Computed values

[r²SCAN+rVV10] fcc Au (111) on a tetragonal PtS (101) substrate (remark: this method failed a lab check: work of separation): interfacial work of separation = 1.49 J/m^2
[PBEsol] barium bismuth oxide [Pm-3m], at a pressure of 4 GPa: reflectivity R(λ = 589 nm) = 4.071 %, refractive index at 589 nm = 1.496, extinction coefficient k at 589 nm = 0.090, refractive index at 193 nm = 2.389, extinction coefficient k at 193 nm = 1.181
[r2SCAN] ZnKB3O6 [P-1]: specific heat cv at 298 K = 0.698 J g⁻¹ K⁻¹
[HSE06] plutonium telluride [Pm-3m]: theoretical energy gap for one spin direction = 1.22 eV
[a hybrid's calculation of manganese's light (HSE06 ΔSCF on r²SCAN+U's structure, scaled to measurement)] Al2MgSiN4 [Pmn2_1]: Mn²⁺ emission energy = 1.946 eV
[HSE06] BiZnTa [I4/mmm]: electronic DOS in a window of about ±0.2 eV centered on the Fermi energy = 0.298 states/eV per atom, isotropic shear modulus μ (Hill approximation) = 39.28 GPa, E_VRH = 102.0 GPa, C11 = 135.8 GPa, C12 = 97.81 GPa, C13 = 55.29 GPa
[r2SCAN] ScOF [P21/c], at 600 K: intragranular κ_lat along the a axis (grain size 100 nm) = 3.1 W/(m K), single-grain lattice thermal conductivity κl (b axis, 100 nm grain) = 2.9 W/(m K), grain-interior phonon thermal conductivity parallel to c at 100 nm grain size = 3.5 W/(m K)
[MACE-MPA-0+D3(BJ) (machine-learned potential)] Ga4Te3Se [P3m1]: C44 = 14.48 GPa, ν_VRH = 0.247
[r²SCAN + SOC] SnCa5Br12 [C2/m]: r2SCAN band gap with spin-orbit coupling = 3.61 eV
[HSE06] Co2Ba2OSe2F2 [I4/mmm]: wavenumber of the lowest-lying optical phonon at the Brillouin zone centre (negative if imaginary) = 65.38 1/cm
[r2SCAN] AlGa7P2As6 [R3m], Si substituting for Ga (Si(Ga)) (site 6 of 7), 1 of 21 replaced: lattice parameter a = 3.983 Å, c-axis length = 77.50 Å, average bond length at the dopant site (4 nearest neighbors) = 2.384 Å, change in cell volume per atom = 0.225 %
[r²SCAN+rVV10] In2SrSe2S2 [Cccm]: phonon cutoff frequency = 349 1/cm, arithmetic mean of the phonon frequencies = 155 1/cm, Debye temperature from the mean phonon frequency = 297 K, widest gap in the phonon density of states = 34 1/cm, zero-point energy = 28.8 meV atom⁻¹, specific heat cv at 298 K = 0.305 J g⁻¹ K⁻¹
[r²SCAN+rVV10 with HSE06 band edges] calcium selenogallate [I422], N substituting for Se (N(Se)): zero-phonon line energy E_ZPL for capture of an electron by the defect with charge 0 = 1.97 eV, relaxation energy E_rel (electron capture, initial charge 0) = 0.57 eV, average phonon energy for electron capture in charge state 0 = 19 meV, lower limit on the Huang–Rhys factor for electron capture by a center of charge 0 = 30.9, classical barrier for nonradiative electron capture in the 0 charge state = 0.85 eV, Eem (radiative e⁻ capture, initial charge 0) = 1.40 eV
[r²SCAN+U] Mo2Ca3O7 [Cc]: theoretical band gap = 1.48 eV
[r2SCAN] Mg2LaP2 [P-3m1], (0001) surface: surface energy per unit area = 0.77 J/m^2
[HSE06 with spin-orbit coupling] InZnON [Pca2_1]: theoretical band gap = 1.36 eV
[r²SCAN+rVV10] Nb3K2Cl9 [C2/m]: mass density = 3.23 g/cc, decomposition energy (negative if stable) = -33 meV atom⁻¹, atomisation energy per atom = 4.26 eV/atom
[HSE06] polar orthorhombic hafnium(IV) oxide [Pca2_1], oxygen–hafnium divacancy (V(O)–V(Hf)) (remark: v_Hf–v_O(-6) may not be converged; shallow levels aren't counted): lowest stable charge state q_min = -6 e
[r2SCAN] U3ThS4 [Cmmm]: m(Th) = -0.04 μ_B
[SevenNet-l3i5 (machine-learned potential)] InCdSbSe [R3m]: volume = 33.6 A^3/atom
[r2SCAN] RuY5 [P4/mmm]: mean atoms-in-molecules (AIM) charge on Ru = -2.35 e
[r2SCAN] PtLa2Si [P2_1/m]: La 5d PDOS per atom integrated over occupied states = 2.1, occupied La 5d band center relative to the Fermi level = -2.22 eV, La 4f PDOS per atom integrated over occupied states = 0.2, occupied La 4f band center relative to the Fermi level = -1.75 eV, Pt 5d PDOS per atom integrated over occupied states = 8.9, occupied Pt 5d band center relative to the Fermi level = -3.54 eV
[HSE06] Cu4Hf2Se5S [Pm]: theoretical Eg^dir = 1.266 eV, median optical transition energy E_med = 4.273 eV
[r2SCAN] Ni2ScLaAs2 [P-3m1]: Drude plasma energy ħΩ_p = 2.60 eV, root mean square (RMS) electron velocity on the Fermi surface = 4.14 ×10⁵ m/s, resistivity–mean free path product (ρλ) = 32.2 ×10⁻¹⁶ Ω m², ωp,min = 2.55 eV, maximum plasma frequency = 2.70 eV, resistivity scaling figure of merit ρλ for the best axis = 27.6 ×10⁻¹⁶ Ω m²